Simulation summary

boron-doped silicon with a dopant concentration of 10^20 cm⁻³, grown at 900 °C under a hydrogen partial pressure of 10^−4 bar
functional: VASP (PBEsol with hybrid band edges)
base-10 logarithm of the hole concentration per cm³: 20.00
acceptor ionization energy: 0.0274 eV
chemical potential excess over saturation: 0.306 eV

ScSbO4 [No. 65]
functional: r2SCAN
density ρ: 5.38 g/cm^3
E_coh per atom: 5.54 eV atom⁻¹

HfSbTe [No. 71]
functional: r2SCAN
atomic volume: 25.4 Å³/atom

Pd3NiSc4Sb4 [No. 215]
functional: PBEsol
density ρ: 7.161 g/cm^3
nearest-neighbor distance averaged over all atoms: 2.663 Å
cell parameter a: 6.234 Å
mean bond length at the Ni site for 8-fold coordination: 2.647 Å
mean bond length at the Pd site for 8-fold coordination: 2.718 Å

TlGaO2 [R32]
functional: HSE06
calculated direct gap E_g^dir: 3.60 eV
density ρ: 8.01 g/cm^3
decomposition energy (negative if stable): -21 meV/atom

PdAuInSb [P3m1]
functional: PBEsol
softest optical mode frequency at q = 0 (negative if unstable): 75.80 cm-1
ρ_ab (phonon-limited, 300 K): 12.80 micro-ohm cm
phonon-limited resistivity along the c axis at room temperature: 22.31 micro-ohm cm
λ_ep: 0.430
electronic mean free path at room temperature: 9.039 nm

VMn2S3 [No. 193]
functional: r2SCAN+rVV10
maximum on-site magnetic moment: 4.22 μB
magnetic polarization J: 0.00 T
magnetic energy difference ΔE = E_other − E_FM (lowest-energy other order): -224 meV per magnetic atom

CuCl3 [P-1]
functional: r2SCAN+rVV10
calculated direct gap E_g^dir: 0.53 eV

Hg4Ni [No. 229], without spin polarization
functional: r2SCAN+rVV10
bulk modulus B: 76 GPa

(H3O)Na2(HF)(HF2)2F [C2/m], orbitals: F H Na O
functional: r2SCAN+rVV10
exfoliation energy per unit area: 11.2 meV Å⁻²
F s contribution to the monolayer valence band maximum: 0.0 %
F p-orbital character of the VBM in the freestanding monolayer: 50 %
H s contribution to the monolayer valence band maximum: 0.0 %
Na s contribution to the monolayer valence band maximum: 0.0 %
O s contribution to the monolayer valence band maximum: 0.0 %

rutile ZnF2 [No. 136], under 12 GPa
functional: PBEsol
atomic volume: 10.6 Å³/atom
expt.: ZnF2 (P42/mnm) at ambient pressure: volume 11.55 Å³/atom (diffraction)

LiC6 [Cmmm], Zn substituting for Li, 1 in 4
functional: SevenNet-0 (machine-learned potential)
substitution energy E_sub: 2.45 eV

BiAcTe [No. 139]
functional: PBEsol
calculated energy gap: 0.00 eV

AgMn3N [No. 115]
functional: PBE
near-Fermi-level density of states (DOS, window half-width ≈ 0.4 eV): 0.781 states/eV per atom
maximum local spin moment: 3.112 μB
expt.: AgMn3N (Pm-3m): ordered moment 3.1 μB (for Mn)

RuSe2 [No. 205], under 1.5 GPa
functional: PBEsol
atomic volume: 17.1 Å³/atom
expt.: RuSe2 (Pa-3) at ambient pressure: volume 17.41 Å³/atom (diffraction)

CaWO4 [I41/a]
functional: PBEsol
modulus of rigidity (Hill average): 28.52 GPa
E_VRH: 76.61 GPa
elastic constant C11: 142.6 GPa
elastic constant C12: 70.54 GPa
elastic constant C13: 45.92 GPa
elastic constant C33: 128.8 GPa
expt.: shear modulus 37 GPa, Young's modulus 96 GPa, C11 143 GPa (single crystal, 293 K), C12 55.4 GPa (single crystal, 293 K), C13 58.9 GPa (4.2 K, ultrasound velocities), C33 128 GPa (single crystal, 293 K)